Calculations on wurtzite zinc telluride with LDA yield a formation energy of -0.42 eV atom⁻¹. Measurements on ZnTe (F-43m) find a formation enthalpy of -28.1 kcal/mol (298 K).

Calculations on Li2CuFeF6 (P1, triclinic) with r²SCAN+U yield a ρ of 3.89 g/cm³ and an energy relative to competing phases of 38 meV atom⁻¹.

Calculations on LiZnSb (F-43m) with r2SCAN yield a ρ of 5.05 g/cm³, an energy relative to competing phases of 6 meV atom⁻¹ and a cohesive energy of the solid of 2.31 eV atom⁻¹. Measurements on LiZnSb (GaGeLi type, P63mc) find a density of 5.222 g/cm³.

Calculations on UFe2B2 (I4/mmm) with r2SCAN yield a largest atom-resolved magnetic moment of 1.60 μ_B, a magnetization of 0.29 T, an absolute spin polarisation at the Fermi level of 18 % and an energy gain of the FM state over the most stable alternative spin configuration of 81 meV per magnetic atom.

With r2SCAN, we obtain for Li2BaSiS4 (I-42m) (temperature: 300) a lattice contribution to the thermal conductivity at room temperature, maximized over direction (Boltzmann equation, r2SCAN functional) of 3.26 W/m·K, a Tr(κ_L)/3 of the isotopically pure material at room temperature (BTE, r2SCAN functional) of 3.20 W/m·K, a r2SCAN BTE 4ph share of heat-carrying phonon scattering at room temperature of 7 % and a thermal-conductivity-weighted median phonon mean free path at room temperature from r2SCAN BTE calculations of 32.0 nm.

With r2SCAN, we obtain for ZrTi2As2 (Pnma) a ρ of 6.30 g/cm³, a cohesive energy of the solid of 5.24 eV atom⁻¹ and an electronic density of states at the Fermi level N(E_F) of 0.542 per eV per atom.

With PET-OMAD-S (machine-learned potential), we obtain for antifluorite rubidium selenide an average volume per atom of 41.9 Å³/atom. Measurements on Rb2Se (Fm-3m) find a volume of 42.97 Å³/atom (diffraction).

With r2SCAN, we obtain for SrPdIn2 (Cmcm) a width of the photon-energy range with indefinite permittivity of 0.00 eV, a CIELAB chroma of 2, a L* value of 77, an a* (CIE 1976 L*a*b*) of -2, a CIE b* of -1 and a minimum plasma frequency over polarization directions of 3.86 eV.

Calculations on hexagonal close-packed technetium with r2SCAN yield a mean density of states in a window of roughly ±0.2 eV centred on E_F of 0.910 states/eV per atom and a ⟨v_F⟩ of 5.331 10⁵ m/s.

With HSE06+D3, we obtain for HgICl (Pmm2, orthorhombic) an average volume per atom of 33.2 Å³/atom.

With SevenNet-0 (machine-learned potential), we obtain for ScAlN2 (C2/m) a formation energy of -1.51 eV atom⁻¹.

With r2SCAN, we obtain for BaMnRuSb2 (P4/nmm, tetragonal) an elastic shear modulus of 26 GPa and a Young's modulus of elasticity of 66 GPa.

With r2SCAN, we obtain for NaNpF6 (Fm-3m, cubic) a ρ of 3.79 g/cm³, an energy relative to competing phases of -12 meV atom⁻¹ and a cohesive energy of the solid of 4.83 eV atom⁻¹.

Calculations on BABF (P6_3/m, hexagonal) with HSE06 yield a calculated minimum direct band gap of 8.52 eV. In the lab, BaAl(BO3)F2 (P-62c) shows an optical gap of 7.52 eV (UV absorption edge).

Calculations on cadmium selenide (Cmcm, orthorhombic) with r²SCAN+rVV10 yield an average volume per atom of 24.7 Å³/atom. Experiment gives CdSe (P63mc) a volume of 28.05 Å³/atom (diffraction).

With r²SCAN+rVV10, we obtain for CuTaO3 (R-3c, rhombohedral) a ρ of 8.90 g/cm³, an energy relative to competing phases of 74 meV atom⁻¹ and a cohesive energy of the solid of 6.48 eV atom⁻¹.

Calculations on rock-salt zirconium nitride (Fm-3m, cubic) with PBEsol yield a bulk modulus B of 270 GPa. In experiments on it, the bulk modulus is 248 GPa.

With r²SCAN+rVV10, we obtain for Ca3AsCl3 (Pm-3m, cubic) a mean refractive index change per unit pressure of 13.67 10⁻³ per GPa, a stress-optical constant C_max of 15.5 per TPa and a maximum M_2 (longitudinal acoustic mode) of 8.43 10⁻¹⁵ s³/kg.

With r2SCAN, we obtain for Li3Mn2As2 (P4mm, tetragonal) a net spin moment of 0.00 μB per atom.

With PBEsol, we obtain for ZrTiHf2N4 (I-4m2, tetragonal) an average volume per atom of 11.1 Å³/atom.

With LDA, we obtain for rock-salt PbSe (Fm-3m) (-0.8% uniaxial strain along [110]) an average volume per atom of 27.0 Å³/atom. Experiment gives unstrained PbSe (Fm-3m) a volume of 28.45 Å³/atom (120 K, diffraction).

With PBEsol, we obtain for Al2PSb (P-4m2) a formation energy of -0.28 eV atom⁻¹.

With optB88-vdW, we obtain for magnesium germanium nitride (R3m, rhombohedral) (-0.75% biaxial strain in the (0001) plane) an average volume per atom of 12.4 Å³/atom.

With r²SCAN+rVV10, we obtain for LuAcCl6 (C2, monoclinic) a ρ of 3.98 g/cm³, an energy relative to competing phases of 111 meV atom⁻¹ and a cohesive energy of the solid of 4.72 eV atom⁻¹.

Calculations on LaPtSb (F-43m, cubic) with r2SCAN yield an average volume per atom of 26.7 Å³/atom.

Calculations on laurionite (HPbOCl) (+6.75% shear strain between [001] and [010]) with GLLB-SC yield an effective mass of electrons of 0.92 m_e.

Calculations on LaRhTl2 (Cmcm, orthorhombic) with PBE yield a ρ of 10.86 g/cm³, an energy relative to competing phases of 25 meV atom⁻¹, a cohesive energy of the solid of 3.89 eV atom⁻¹ and an electronic density of states at the Fermi level N(E_F) of 0.51 per eV per atom.

With HSE06, we obtain for barium hexachloroplatinate (R-3m, rhombohedral) a calculated minimum direct band gap of 2.74 eV.

Calculations on LiZnGa (Imm2, orthorhombic) (wavelength: 300, thickness: 10) with PBEsol yield a minimum plasma frequency over polarization directions of 4.56 eV, an ω_p,mid/ω_p,max (principal values) of 0.75, a reflectivity R(λ = 300 nm) of 80 %, a localised surface plasmon Q factor (−ε_1/ε_2) for 300 nm light of 2.02, a L* value of 87 and an a* (CIE 1976 L*a*b*) of 1.

With r²SCAN+rVV10, we obtain for LiBi3 (P4/mmm, tetragonal) a ρ of 9.20 g/cm³, an energy relative to competing phases of 43 meV atom⁻¹, a cohesive energy of the solid of 2.48 eV atom⁻¹ and an electronic density of states at the Fermi level N(E_F) of 0.43 per eV per atom.

Calculations on rock-salt titanium nitride (Fm-3m, cubic) with r2SCAN yield a mean density of states in a window of roughly ±0.2 eV centred on E_F of 0.409 states/eV per atom, a ⟨v_F⟩ of 7.266 10⁵ m/s, a direction-averaged Drude plasma frequency of 7.864 eV and a directionally averaged resistivity–mean free path product of 5.997 10⁻¹⁶ Ω m². When TiN (Fm-3m) is measured, the plasma energy is 7 eV.

With r²SCAN+U, we obtain for Pb2NiPoO6 (C2/m, monoclinic) a largest atom-resolved magnetic moment of 1.66 μ_B, a magnetization of 0.00 T and an energy gain of the FM state over the most stable alternative spin configuration of -41 meV per magnetic atom.